First-principles data

GW (G0W0@LDA) run on oldhamite (CaS), +1.6% biaxial strain in the (111) plane finished: calculated VBM–CBM gap = 4.1 eV [lab value: unstrained CaS (Fm-3m): band gap 4.41 eV]
PBE+rVV10L run on fluorite-type Al2Pt, +3% biaxial strain in the (110) plane finished: calculated VBM–CBM gap = 0.0 eV [lab value: unstrained Al2Pt (Fm-3m): band gap 0 eV (a metal, no gap)]
HSE06+D3(BJ) run on ordered InTe0.5Se0.5 (space group Cm) finished: calculated VBM–CBM gap = 0.8 eV
B3LYP run on chalcopyrite CuGaSe2 finished: calculated VBM–CBM gap = 1.4 eV [lab value: band gap 1.67 eV (chalcopyrite, direct)]
DFT-PBE run on HfNbS4, sheet, +2% biaxial strain in its plane finished: calculated VBM–CBM gap = 0.0 eV
DFT-r2SCAN run on Ru2Y (space group P63/mmc) finished: calculated VBM–CBM gap = 0.0 eV [lab value: band gap 0 eV (C14, a metal, no gap)]
HSE06@PBE run on Ga3AlAs4 (space group I-42m) finished: calculated VBM–CBM gap = 1.6 eV [lab value: Ga0.75Al0.25As (alloy, F-43m): band gap 1.81 eV (film, 300 K, direct, reflectivity)]
DFT-PBE run on Mg3O (space group P63/mmc) finished: calculated VBM–CBM gap = 0.0 eV
HSE06@PBE run on ClLaS (space group P4/nmm) finished: calculated VBM–CBM gap = 4.4 eV
r2SCAN+D4 run on Cl6O2S2 (space group P21/c) finished: calculated VBM–CBM gap = 3.1 eV
DFT-PBE run on B2Cr2Mn (space group P4/mbm) finished: calculated VBM–CBM gap = 0.0 eV
HSEsol run on PbSc2Te4, sheet finished: calculated VBM–CBM gap = 1.3 eV
GW (G0W0@PBE) run on layered alpha-AlLiO2 finished: calculated VBM–CBM gap = 9.2 eV
GW (G0W0@PBE) run on Li2MgO2 (space group P-3m1) finished: calculated VBM–CBM gap = 7.7 eV
HSE03 run on AgI (space group F-43m) finished: calculated VBM–CBM gap = 2.3 eV [lab value: band gap 2.82 eV (sphalerite, 300 K, direct)]
DFT-HSE06 run on TaI2ClF6 (space group P21212) finished: calculated VBM–CBM gap = 2.2 eV
DFT (LDA) run on AsBrSn2 (space group Pmn21), +2% biaxial strain in the (010) plane finished: calculated VBM–CBM gap = 0.5 eV
DFT (LDA) run on zinc-blende InP, -1.5% uniaxial strain along [111] finished: calculated VBM–CBM gap = 0.4 eV [lab value: unstrained InP (zinc blende, F-43m): band gap 1.34 eV (300 K)]
PBE+D3(BJ) run on MgZnO2 (space group P3m1) finished: calculated VBM–CBM gap = 1.7 eV [lab value: MgZnO2 (alloy, P63mc): band gap 4.5 eV (film)]
DFT-PBE run on AuCr2Pt (space group Cmmm) finished: calculated VBM–CBM gap = 0.0 eV
DFT-HSE06 run on GeKLaS4 (space group P21) finished: calculated VBM–CBM gap = 3.4 eV [lab value: band gap 3.34 eV]
r2SCAN+rVV10 run on GeH4 (space group P212121) finished: calculated VBM–CBM gap = 6.4 eV
HSE06@PBE run on IO3Rb (space group R3m) finished: calculated VBM–CBM gap = 3.8 eV [lab value: band gap 4.0 eV (powder)]
DFT-PBEsol run on ordered Si0.5Ge0.5 (space group Pmma) finished: calculated VBM–CBM gap = 0.3 eV [lab value: Si0.5Ge0.5 (alloy, amorphous): optical gap 1.45 eV (film, hydrogenated a-Si,Ge:H, about 50 at.% Ge, glow discharge, Tauc plot)]
DFT-PBE run on MgPb2Br6 (space group P-31m) finished: calculated VBM–CBM gap = 2.2 eV
DD-r2SCANH run on Cs3Er2Sb3 (space group Cmcm) (remark: 4f levels left out) finished: calculated VBM–CBM gap = 1.6 eV
HSE06@PBE run on ordered Ga0.5Al0.5N(100) (space group Pmn21), 4.8 Å film finished: calculated VBM–CBM gap = 2.7 eV
r2SCAN+U run on CrFLi2O2 (space group P-3m1) finished: calculated VBM–CBM gap = 3.4 eV
DFT-HSE06 run on Br2Cl4Tl4Zn (space group Pmn21) finished: calculated VBM–CBM gap = 3.3 eV
HSE06@PBE run on B3N2P (space group I-4m2) finished: calculated VBM–CBM gap = 2.2 eV
DFT-PBE run on chalcopyrite MgSiAs2 (space group I-42d), (110) surface, 4.2 Å film finished: calculated VBM–CBM gap = 1.1 eV [lab value: bulk MgSiAs2 (I-42d): band gap 1.83 eV]
DFT-HSE06 run on Ba2O6PbTe (space group R-3) finished: calculated VBM–CBM gap = 3.2 eV